Calculations on PbFCl-type CaBrF [P4/nmm] with a calculation of Ce³⁺'s light (PBEsol ΔSCF and a learned potential's force constants) yield a width of each of the two Ce³⁺ emission bands at room temperature of 191 meV.
Calculations on strontium pyrophosphate [C2/c, monoclinic] with a calculation of Ce³⁺'s light (PBEsol ΔSCF and a learned potential's force constants) yield a width of each of the two Ce³⁺ emission bands at room temperature of 231 meV.